HSE06 hybrid DFT predicts that a Li dopant on a Mg site (Li_Mg) in Cd4 Mg1 Te5 (R3m, No. 160) has a transition level ε(1+/0) measured from the VBM of 0.07 eV, a transition level ε(1+/0) measured down from the CBM of 1.72 eV, a transition level ε(0/1-) measured from the VBM of 0.09 eV and a transition level ε(0/1-) measured down from the CBM of 1.69 eV.
r2SCAN meta-GGA predicts that Ir1 P2 Si3 (P1, No. 1) has a hydrostatic pressure coefficient of the energy gap of 16.3 meV/GPa, a calculated ∂E_g/∂(ln V) of -2.28 eV, a calculated change in the smallest direct energy gap per unit volumetric strain of -4.09 eV and an inverse volume compressibility of 140 GPa.
r2SCAN meta-GGA predicts that Li2Sn(OH)6 (P21/c) has a lattice vibrational free energy at 50 K of 169 meV/atom, a lattice vibrational free energy at 100 K of 168 meV/atom, a lattice vibrational free energy at 200 K of 162 meV/atom, a lattice vibrational free energy at 298 K of 152 meV/atom, a lattice vibrational free energy at 600 K of 95 meV/atom and a lattice vibrational free energy at 1000 K of -27 meV/atom.
r2SCAN meta-GGA predicts that the (14-50) surface of O6 Sc1 Y3 (R-3, No. 148) (terminated by O over Y3O5) has an energy of occupied surface states above the valence band maximum of 0.88 eV, an offset of the empty surface band minimum below the bulk CBM of 1.31 eV and a direction-averaged surface stress (tensile positive) of 0.6 N/m.
r²SCAN+U gives F6 K1 Na2 U1 (R3, No. 146) a d_NN(Na–F) of 2.23 Å, a d_NN(U–F) of 2.34 Å and a d_NN(K–F) of 2.62 Å.
HSE06 hybrid DFT gives double perovskite Ba2MgWO6 (Fm-3m) a calculated minimum vertical band gap of 4.425 eV.
r2SCAN meta-GGA predicts that K1 O3 Sb1 (Cmcm, No. 63) has a V/N of 13.6 A^3/atom. Experiment gives K1 O3 Sb1 (R-3) a volume of 15.11 Å³/atom (diffraction).
r²SCAN with HSE06 band edges gives a Li antisite on the Ta site (Li_Ta) in Li5 O5 Ta1 (C2/m, No. 12) (remark: further charges may be stable) a number of unpaired electrons in the -2 charge state of 2, a number of unpaired electrons in the -3 charge state of 1 and a number of unpaired electrons in the -4 charge state of 0.00.
HSE06 with spin–orbit coupling gives AlSiTe (R-3m) an a-axis Seebeck coefficient α_a (undoped, T = 900 K) of -370 uV/K and a thermoelectric power of the undoped crystal parallel to the c axis at 900 K of 573 uV/K.
r²SCAN+rVV10 shifted to the HSE06 gap predicts that NaCaHgBi (F-43m) has an absorption coefficient at 589 nm from direct transitions of 98 per μm and a limiting efficiency of a 0.5-micrometre-thick solar cell based on the direct absorption spectrum of 5.3 %.
r2SCAN meta-GGA gives NaCr5Se8 (C2/m) an effective valence band density of states (300 K) of 6.4e+19 per cm³, a separation of the two highest valence bands in the VBM spin channel of 0.07 eV and an energy separation between the spin-up and spin-down valence-band maxima of 0.33 eV.
r²SCAN+U gives MgNiFeO(PO4)2 (Pnma) a formation energy from the elements of -2.18 eV/atom.
HSE06 hybrid DFT predicts that a N dopant on an O site (N_O) in amorphous La40O60 (at.%) (mean over sites) (remark: this method failed its lab check; a learned potential made the glass) has a U_eff (q = 0) of -0.61 eV.
HSE06 hybrid DFT gives the (1 0 0) surface of C1 Ga1 N5 Sr4 (P21/c, No. 14) (terminated by N over C, from the bulk band edges) a surface electron affinity (EA) of 3.03 eV.
r2SCAN meta-GGA gives Al1 Gd3 S6 (Cmc21, No. 36) an energy above the hull (EAH) of 0.0 meV/atom, a cohesion energy of 5.44 eV/atom and a calculated density of 4.90 g/cm3.
r2SCAN meta-GGA predicts that Nb1 Ni2 Zn1 (P4/mmm, No. 123) has a phonon-limited basal-plane resistivity at room temperature of 12.16 micro-ohm cm, a phonon-induced electrical resistivity in the c direction at room temperature of 13.16 micro-ohm cm, an electron-phonon coupling parameter of 0.278 and an electronic mean free path ℓ at room temperature of 8.889 nm.
r²SCAN+U gives Al1 Na1 Np1 O5 (C2/c, No. 15) an energy above the hull (EAH) of 82 meV/atom and a calculated density of 5.48 g/cm3.
r2SCAN meta-GGA predicts that Cu2 Mg2 O1 Ti2 (I4/mmm, No. 139) has a V/N of 15.6 A^3/atom.
r²SCAN+rVV10 gives Ga1 Se2 (P-1, No. 2) (at 300 K) a median phonon MFP for thermal transport of 23 nm, a median group speed of heat-conducting phonon modes of 1.7 km/s and a median τ of heat-carrying phonons of 12 ps.
r2SCAN meta-GGA predicts that the (1 1 0) surface of Hg2 Mg1 (I4/mmm, No. 139) has a work function Φ of 3.95 eV.
HSE06 hybrid DFT predicts that BaAuSi2Ge (I4mm) has a minimum optical phonon frequency ω_min at the Γ point (imaginary modes negative) of 91.85 cm-1.
r²SCAN+rVV10 predicts that Hf(0001) on top of polar orthorhombic hafnia-structured HfO2(210) (remark: this method failed a lab check: a work of adhesion's change between two substrates) has a reversible work per unit area to separate the interface into two free surfaces of 2.08 J m-2, a work of adhesion (capped at twice the metal surface energy) of 2.08 J m-2 and a contact angle θ of 92.2 deg.
HSE06 hybrid DFT gives MgMn3SeTe3 (C2) (remark: doubtful: it includes the strain energy of another functional's geometry) a formation energy from the elements of -0.83 eV/atom.
r2SCAN meta-GGA gives Ga1 Pd1 V6 (Pm-3, No. 200) an ε′(633 nm) of -4.7 and an ε″(633 nm) of 31.
PET-MAD-S 1.6 (machine-learned potential) predicts that Al1 La1 Y1 Zn1 (F-43m, No. 216) has a B_0 of 55 GPa.
PBEsol+DMFT predicts that HfV2WN2 (P4mm) has a max. long-lived d moment (PM state) of 0.332 Bohr magnetons, a largest unscreened (instantaneous) d-shell local moment of 1.888 Bohr magnetons and an effective mass enhancement of 1.252.
r²SCAN+rVV10 predicts that C14H8Cl2 (P-1, No. 2) has a hydrostatic pressure coefficient of the energy gap of -107 meV/GPa, a calculated ∂E_g/∂(ln V) of 1.38 eV, a calculated change in the smallest direct energy gap per unit volumetric strain of 1.22 eV and an inverse volume compressibility of 12.9 GPa.
r2SCAN meta-GGA predicts that Ag1 Pt4 Zn5 (P4/mmm, No. 123) has an interband part of Im ε(ω) at a photon energy of 0.5 eV of 43, an interband part of Im ε(ω) at a photon energy of 0.75 eV of 28, an interband part of Im ε(ω) at a photon energy of 1 eV of 20, an interband part of Im ε(ω) at a photon energy of 1.25 eV of 16, an interband part of Im ε(ω) at a photon energy of 1.5 eV of 14 and an interband part of Im ε(ω) at a photon energy of 2 eV of 12.
r2SCAN meta-GGA predicts that Ca1 Co1 Si2 (R-3m, No. 166) has a formation energy from the elements of -0.49 eV/atom.
r2SCAN meta-GGA predicts that Ba3YRhO6 (R-3c) (at 600 K) has a lattice contribution to the thermal conductivity of 3.1 W/mK, a phonon thermal conductivity of the isotopically pure crystal of 3.1 W/mK, a lattice thermal conductivity κ_L for 100 nm grains of 2.5 W/mK, a lattice thermal diffusivity (D_lat) of 1.2 mm²/s, an isochoric heat capacity per unit volume of 2.46 MJ/(m³ K) and a heat-capacity-weighted anharmonic linewidth (% of frequency) of 3.7.
r2SCAN meta-GGA gives Ir1 Mn1 Zn4 (Cmcm, No. 63) a N(E_F) including spin-orbit coupling of 0.24 per eV per atom and a spin-orbit-corrected cohesive energy E_coh of 2.82 eV/atom.
r2SCAN meta-GGA predicts that Cd4Te3Se (Pmm2) has a hole polaron coupling constant α of 0.70 and a Frohlich parameter (electron) of 0.31.